DFT results

CdCl2-type nickelous iodide, temp. 300 K by r²SCAN+U+rVV10 => lattice thermal conductivity (a) 6.4 W/(m K), lattice thermal conductivity (b) 6.4 W/(m K), lattice thermal conductivity (c) 0.80 W/(m K)
LiFe2B2 [I4/mmm], on the lattice of MgFe2B2 by r2SCAN => net moment 0.00 μB/atom
amorphous (HfO2)0.773(La2O3)0.227 by r²SCAN+rVV10 (remark: a learned potential made the glass; this method failed its lab check; its conductivities tend to be low) => Allen-Feldman thermal conductivity at 300 K 0.782 W/(m K), thermal diffusivity at 300 K 0.333 mm²/s
TiMo2B2 [P4/mbm] by r2SCAN => states at the Fermi level 0.21 per eV per atom
hexagonal intermetallic Sc5Sn3 [P63/mcm] by r2SCAN => bulk modulus 78 GPa
orthorhombic palladium platinum silicide Pd2PtSi [Fmmm] by r2SCAN => energy of formation -0.53 eV/atom
monoclinic strontium manganese tungsten oxide Sr2MnWO6 [C2/m] by r²SCAN+U => Neel temperature 13 K, mean field temperature 20 K, Curie Weiss temperature -59 K, magnon bandwidth 4.1 meV, fastest magnon speed 2.9 km/s, slowest magnon speed 1.3 km/s; vs experimental value: Sr2MnWO6 (P21/c): Néel temperature 13 K (by magnetisation measurements, on a polycrystal), Curie-Weiss temperature -71 K
sulvanite Cu3NbS4 [P-43m] by r2SCAN => largest longitudinal e 0.12 C/m², largest longitudinal d 2.8 pC/N, largest shear d 4.9 pC/N, size of hydrostatic d 0.0 pC/N, largest longitudinal g 49.5 mV m/N, largest thickness coupling k2 0.3 %
monoclinic Ca2TeO5 [P21/c] by HSE06 => computed least direct gap 4.57 eV, computed band gap with spin-orbit coupling 4.53 eV, computed least direct gap with spin-orbit coupling 4.57 eV
In3VO6 [R-3], element: O, u: V 3 by r²SCAN+U with 3 eV on V => energy of a vacancy of O in a face 2.02 eV
triclinic barium lutetium aluminum selenide Ba2LuAlSe5 [P-1] by r²SCAN+rVV10 => field gradient Vzz (Lu) -6.35 ×10²¹ V/m², field gradient's asymmetry (Lu) 0.81, quadrupole coupling size (Lu) 536 MHz, highest NQR line (Lu) 107 MHz, field gradient Vzz (Al) 1.31 ×10²¹ V/m², field gradient's asymmetry (Al) 0.86
monoclinic Si2H2Cl4 [P21/c] by HSE06+BSE => binding energy of the lowest direct exciton 1.942 eV, energy of the lowest bright exciton 3.971 eV, refractive index at 589 nm with excitons 1.754
trigonal Sn2As2Te5 [P-3m1] by r²SCAN+rVV10 => shear modulus 26.9 GPa, Young's modulus 65.8 GPa, Poisson ratio 0.22, density 6.42 g/cm³, hydrostatic bulk modulus 37.3 GPa, universal anisotropy index 2.4
orthorhombic molybdenum chromium boride Mo2CrB2 [Immm] by r²SCAN + SOC => orbital moments (spins along c, Cr) 0.002 μB
monoclinic Li3Gd(BO3)2 [P21/c], temp. 300 K by r2SCAN => frequency below which heat is carried (50%) 50 cm-1, frequency below which heat is carried (90%) 118 cm-1
amorphous (HfO2)0.71(Ta2O5)0.219(Y2O3)0.071 by r²SCAN+rVV10 (remark: a learned potential made the glass) => electronic dielectric constant 4.41, static dielectric constant 20.1
rhombohedral rubidium indium tin oxide Rb3In3SnO8 [R-3m] by r2SCAN => computed band gap 2.80 eV
triclinic silver platinum fluoride AgPtF6 [P-1], (0 1 -1) surface plane, F-terminated, with F and 2 F beneath by r2SCAN => work function 8.30 eV
YAgZn4 [P6/mmm] by r2SCAN => resistivity times mean free path along worst axis 12.1 ×10⁻¹⁶ Ω m²
tetragonal ordered BeTe0.75Se0.25 [P-4m2] by r²SCAN+rVV10 => volume 21.0 Å³/atom
amorphous Al0.88Si0.12O1.213N0.231 by r2SCAN (remark: a learned potential made the glass) => static dielectric constant 8.403
triclinic SrV3(BO3)4 [P1] by r²SCAN+U => energy above hull 43 meV/atom, density 3.90 g/cm³
cubic SrTiO3(110) on monoclinic Al2O3(100) by r²SCAN+rVV10 => work of separation 0.922 J/m², shortest distance across 1.88 Å, interface dipole -1.19 eV
SrMgAmRuO6 [Pc] by r²SCAN shifted to the HSE06 gap => computed onset above band gap 0.01 eV, onset of direct absorption at 10 per μm 1.87 eV, direct absorption at 589 nm 26 per μm, efficiency of an ideal solar cell 0.5 μm thick by direct absorption 30.3 %